Simulation summary

| formula | space group | case | lab value | functional | remark | result |
|---|---|---|---|---|---|---|
| MnCo4MgAl2 | #47 | - | - | mBEEF | - | net magnetization 0.7 Bohr magnetons per atom |
| C6H2CaO4S | #57 | - | - | r2SCAN+rVV10 | - | n(S 3p) per atom summed over filled states 3.7; centre of gravity of the occupied S 3p states with respect to the top of the valence band -3.02 eV |
| PdPbF6 | #148 | - | - | AM05 | - | reciprocal of the direction-averaged inverse hole effective mass 2.469 m0 |
| K2Li4Ac2BiSb3 | Cm | - | - | PET-MAD-S 1.6 (machine-learned potential) | - | shear modulus (VRH average) 20.32 GPa; E_VRH 46.38 GPa; VRH Poisson's ratio 0.141; vL (polycrystal) 3.090 km/s; aggregate shear-wave velocity VS 1.997 km/s; Debye temperature from elastic constants 208.1 K |
| HfCuGe2 | #129 | - | - | PBEsol + spin-orbit coupling | - | superconducting transition temperature for μ* = 0.10 0.93 K; superconducting transition temperature for μ* = 0.16 0.15 K |
| Hf3MnAl3Si2 | #189 | - | - | DFT (r2SCAN) | - | N(EF) 0.39 per eV per atom |
| VCrFeAl | #216 | - | - | DFT (r2SCAN) | - | saturation magnetization 0.47 T; spin polarisation P(EF) -98 % |
| YSc2Cu9 | #166 | - | - | DFT (r2SCAN) | - | electric field gradient (EFG) Vzz at yttrium nuclei 5.83 ×10²¹ V/m²; (Vxx − Vyy)/Vzz at the Y site 0.00 |
| TaFe | #166 | - | - | DFT (r2SCAN) | - | shortest Fe–Fe distance 2.42 Å; minimum Ta–Fe interatomic distance 2.58 Å; shortest Ta–Ta distance 2.59 Å |
| CrCu3 | I4/mmm | - | - | mBEEF | - | net magnetization 0.0 Bohr magnetons per atom |
| Sc4TiN5 | #87 | - | - | DFT (PBEsol) | - | shear modulus of elasticity 178 GPa; Young's modulus E 426 GPa |
| Ca3AgAu4 | P4/mmm | - | - | DFT (r2SCAN) | - | width of the hyperbolic frequency range 0.00 eV; mean imaginary dielectric constant ε₂ due to interband transitions at wavelengths of 800 to 2500 nm 30 |
| L12 Fe3Pt | #221 | +3% uniaxial strain along [110] | unstrained Fe3Pt (Pm-3m): ordered moment 2.7 μB (for Fe) | v2-sregTM | - | mean magnitude of the group velocity on the Fermi surface 3.657 10⁵ m/s; near-EF spin polarization -64.97 %; largest local magnetic moment (spin contribution) 2.878 μB |
| La3Rh2Cu2Ge2Si2 | #71 | - | - | DFT (r2SCAN) | - | n(Si 3p) per atom summed over filled states 2.8; occupied Si 3p band centre relative to EF -3.54 eV |
| H4SnP2F2 | C2/m | - | - | HSE06+D3(BJ) | - | calculated smallest direct gap 2.370 eV; reciprocal of the direction-averaged inverse hole effective mass 0.451 m0 |
| Ba2Ag5Zn5 | Amm2 | - | - | DFT (r2SCAN) | - | n(Ba 5p) per atom summed over filled states 6.0; occupied Ba 5p band centre relative to EF -14.13 eV; n(Ag 4d) per atom summed over filled states 9.9; occupied Ag 4d band centre relative to EF -5.13 eV; n(Zn 3d) per atom summed over filled states 10; occupied Zn 3d band centre relative to EF -7.55 eV |
| Ba5Ta2O10 | #36 | - | - | DFT (r2SCAN) | has imaginary modes | minimum phonon frequency (negative if imaginary) -75 cm^-1; upper limit of the phonon spectrum 802 cm^-1 |
| AgZnAl2 | #166 | - | - | DFT (r2SCAN) | - | ⟨v_F²⟩^(1/2) 1.15 ×10⁶ m/s; logarithmic average phonon frequency ω_log 16 meV; ħω̄_2 22 meV; electron-phonon coupling constant λ times mean square phonon energy 190 meV²; median phonon energy weighted by α²F(ω)/ω 17 meV; maximum phonon energy 37 meV |
| CuGaC4P2N2 | #35 | - | - | r2SCAN+D3(BJ)-ATM | doubtful: it relaxed to a cell whose proportions differ from the given one's by over 8% | atomic volume 23 Å^3/atom |
| Rb2Li14Pb3O14 | #71 | Ce atom occupying a Pb lattice site, site 4i at 0 0 0.23 | - | DD-RSH-CAM | - | (0/2+) defect level above the top of the valence band 1.21 eV; (0/2+) defect level below the bottom of the conduction band 3.80 eV |
| C3H6N10O2 | Pc | - | - | DFT (r2SCAN) | - | r2SCAN-calculated gap in the absence of spin-orbit effects 2.53 eV |
| Ba2La2Se5 | #64 | - | - | r2SCAN+rVV10 | - | B/G 2.05; longitudinal acoustic velocity 3.86 km/s; transverse speed of sound 2.10 km/s; mean acoustic wave velocity 2.34 km/s; Debye temperature (ΘD) 224 K; minimal lattice thermal conductivity (k_min) 0.46 W/m·K |
| Cs2RbScF6 | Fm-3m | - | - | DFT (r2SCAN) | - | enthalpy of formation -3.6 eV atom⁻¹ |
| EuMn(CO3)2 | #148 | - | - | r2SCAN+U | - | Eu magnetic moment 6.78 μB; Mn magnetic moment -4.29 μB |
| Sr2MoO5 | #107 | - | - | DFT (PBEsol) | - | enthalpy of formation -2.5 eV atom⁻¹ |
| sphene (CaTiSiO5) | #15 | Ca-site vacancy, in the growth that favours it most | - | r2SCAN with HSE06 band edges | - | formation energy at the VBM for charge state +1 2.67 eV; formation energy at the VBM for charge state 0 4.21 eV; formation energy at the VBM for charge state -1 5.09 eV; formation energy at the VBM for charge state -2 6.35 eV |
| Fe3Co5 | P4/mmm | - | - | DFT (r2SCAN) | - | net magnetization 2.3 Bohr magnetons per atom |
| C-type Y2O3 | - | K atom occupying an Y lattice site, site 8a at 0 0 0 | - | DD-RSH-CAM | further charges may be stable | 300 K emission peak width (FWHM) for capture of a CBM electron by the -1 charge state 0.70 eV |
| SnO(0 1 0) surface | #29 | Sn termination above O, from the bulk band edges | SnO (P4/nmm): surface electron affinity 3.8 eV (printed film about 4 nm thick, UPS) | r2SCAN+rVV10 | - | surface electron affinity (EA) 3.1 eV |
| NbVCoPt | #47 | - | - | DFT (r2SCAN) | - | color coordinate L* 81; color coordinate a* 1; b* 1; CIE 1976 a,b chroma 2 |
| ordered Mg0.5Cd0.5Se | #160 | - | - | r2SCAN and r2SCAN+rVV10 | signs depend on the cell's orientation | electronic EO coefficient r22^el -1.70 pm/V; electronic EO coefficient r33^el 2.02 pm/V; electronic EO coefficient r13^el -0.89 pm/V; electronic EO coefficient r51^el -0.90 pm/V |
| NaBe4As3 | #123 | - | - | GAM | without LO-TO splitting | maximum zone-center phonon frequency (no LO-TO splitting) 558 cm^-1 |